Q: What does DFT-PBEsol give for nickeline (NiAs)?
A: The near-Fermi-level density of states (DOS, window half-width ≈ 0.2 eV) is 0.553 states/eV per atom, the average Fermi velocity is 5.749 10⁵ m/s, the polarization-averaged intraband plasma energy is 6.497 eV, the ab-plane unscreened plasma frequency is 6.443 eV, the Drude ħω_p (c-axis component) is 6.602 eV and the product of resistivity and electron mean free path, averaged over directions is 8.164 10⁻¹⁶ Ω m².

Task: estimate the rev-vdW-DF2 result for CuAl3 (Pm-3m).
Answer: near-Fermi-level density of states (DOS, window half-width ≈ 0.2 eV) 0.344 states/eV per atom and average Fermi velocity 12.94 10⁵ m/s

Q: What does DFT-PBE give for gamma-TiAl (P4/mmm) (-2.4% strain applied along the [110] axis)?
A: The near-Fermi-level density of states (DOS, window half-width ≈ 0.2 eV) is 0.902 states/eV per atom and the average Fermi velocity is 3.734 10⁵ m/s.

Q: What does rev-vdW-DF2 give for a sheet of HfTiSe2Te2 (Pm) (2 layers)?
A: The near-Fermi-level density of states (DOS, window half-width ≈ 0.2 eV) is 0.317 states/eV per atom.

Q: What does rSCAN give for PbGaGeH (P3m1)?
A: The near-Fermi-level density of states (DOS, window half-width ≈ 0.2 eV) is 0.164 states/eV per atom and the average Fermi velocity is 5.858 10⁵ m/s.

Q: What does AM05 give for A15 Mo3Al (Pm-3n)?
A: The near-Fermi-level density of states (DOS, window half-width ≈ 0.2 eV) is 0.428 states/eV per atom.

Task: estimate the DFT-r2SCAN result for RuCu (P-6m2).
Answer: near-Fermi-level density of states (DOS, window half-width ≈ 0.2 eV) 1.180 states/eV per atom, average Fermi velocity 3.723 10⁵ m/s, polarization-averaged intraband plasma energy 7.355 eV, ab-plane unscreened plasma frequency 8.044 eV, Drude ħω_p (c-axis component) 5.732 eV and product of resistivity and electron mean free path, averaged over directions 4.735 10⁻¹⁶ Ω m²

Q: What does DFT-r2SCAN give for rhombohedral Sb (R-3m) (+1% biaxial strain in the (0001) plane) (remark: doubtful: the k-mesh, or the interpolation on it, may be too coarse)?
A: The near-Fermi-level density of states (DOS, window half-width ≈ 0.2 eV) is 0.062 states/eV per atom.

Task: estimate the LDA (VWN) result for L10 PtZn.
Answer: near-Fermi-level density of states (DOS, window half-width ≈ 0.2 eV) 0.216 states/eV per atom and average Fermi velocity 11.41 10⁵ m/s

Q: What does DFT-r2SCAN give for RuRh (R-3m)?
A: The near-Fermi-level density of states (DOS, window half-width ≈ 0.2 eV) is 0.978 states/eV per atom, the average Fermi velocity is 6.369 10⁵ m/s, the polarization-averaged intraband plasma energy is 9.473 eV, the ab-plane unscreened plasma frequency is 9.758 eV, the Drude ħω_p (c-axis component) is 8.876 eV and the product of resistivity and electron mean free path, averaged over directions is 4.084 10⁻¹⁶ Ω m².

Task: estimate the vdW-DF result for HfVS4 (P-4m2).
Answer: near-Fermi-level density of states (DOS, window half-width ≈ 0.2 eV) 0.558 states/eV per atom, spin polarization around the Fermi energy 81.51 % and largest atomic spin magnetic moment 1.527 μB

Q: What does DFT-PBE give for NbTi2VSi4 (Pmmm)?
A: The near-Fermi-level density of states (DOS, window half-width ≈ 0.2 eV) is 0.555 states/eV per atom.

Q: What does DFT-PBE give for OsS2 (P42/mnm)?
A: The near-Fermi-level density of states (DOS, window half-width ≈ 0.2 eV) is 0.272 states/eV per atom.

Task: estimate the WC result for 2H-Ag.
Answer: near-Fermi-level density of states (DOS, window half-width ≈ 0.2 eV) 0.281 states/eV per atom

Task: estimate the DFT-r2SCAN result for HfNbC2 (P4/mmm) (on the lattice of TaNbC2).
Answer: near-Fermi-level density of states (DOS, window half-width ≈ 0.2 eV) 0.267 states/eV per atom and average Fermi velocity 7.786 10⁵ m/s

Q: What does WC give for RuIr (P-6m2) (at the lattice parameters of LiIr)?
A: The near-Fermi-level density of states (DOS, window half-width ≈ 0.2 eV) is 0.875 states/eV per atom.

Q: What does DFT (LDA) give for the HfTiN2 (010) surface (C2/m) (9.3 Å thick film)?
A: The near-Fermi-level density of states (DOS, window half-width ≈ 0.2 eV) is 0.361 states/eV per atom.

As measured, Hf (P63/mmc) has a shear modulus of 55.8 GPa (hcp), a Young's modulus of 139 GPa (294 K), a C11 of 181 GPa (experimental value quoted from Landolt-Börnstein) and a C12 of 77.2 GPa (single crystal, 298 K).
Q: What does DFT-PBEsol give for hcp Hf (P63/mmc)?
A: The near-Fermi-level density of states (DOS, window half-width ≈ 0.2 eV) is 0.819 states/eV per atom, the average Fermi velocity is 3.507 10⁵ m/s, the Hill-averaged shear modulus G_H is 56.77 GPa, the polycrystalline Young's modulus (Hill) is 146.3 GPa, the elastic constant C11 is 190.4 GPa and the elastic constant C12 is 74.22 GPa.

Task: estimate the DFT-PBE result for the (0001) surface of Hf3Sb (P63/mmc) (5.1 Å film).
Answer: near-Fermi-level density of states (DOS, window half-width ≈ 0.2 eV) 1.134 states/eV per atom

Task: estimate the LAK result for omega-phase Ti (remark: doubtful: the average over energy may be far from the value at the Fermi level itself, and can even change the other way).
Answer: near-Fermi-level density of states (DOS, window half-width ≈ 0.2 eV) 0.681 states/eV per atom

In experiments on unstrained TaC (Fm-3m), the plasma energy is 7.9 eV (fit to optical phase data).
Q: What does DFT-PBEsol give for rock-salt TaC (Fm-3m) (+1.2% uniaxial strain along [001])?
A: The near-Fermi-level density of states (DOS, window half-width ≈ 0.2 eV) is 0.314 states/eV per atom, the average Fermi velocity is 9.561 10⁵ m/s, the polarization-averaged intraband plasma energy is 8.239 eV, the ab-plane unscreened plasma frequency is 8.262 eV, the Drude ħω_p (c-axis component) is 8.192 eV and the product of resistivity and electron mean free path, averaged over directions is 7.017 10⁻¹⁶ Ω m².

Q: What does DFT-PBE give for Hf2ZrC3 (P-3m1) (on the lattice of Hf2TiC3)?
A: The near-Fermi-level density of states (DOS, window half-width ≈ 0.2 eV) is 0.138 states/eV per atom.

Task: estimate the PBEsol+SOC result for NbC (P-6m2).
Answer: near-Fermi-level density of states (DOS, window half-width ≈ 0.2 eV) 0.807 states/eV per atom and average Fermi velocity 3.691 10⁵ m/s

Task: estimate the DFT-PBEsol result for Al2NP (R-3m).
Answer: near-Fermi-level density of states (DOS, window half-width ≈ 0.2 eV) 0.205 states/eV per atom, average Fermi velocity 8.195 10⁵ m/s, polarization-averaged intraband plasma energy 5.765 eV, ab-plane unscreened plasma frequency 6.245 eV, Drude ħω_p (c-axis component) 4.659 eV and product of resistivity and electron mean free path, averaged over directions 13.08 10⁻¹⁶ Ω m²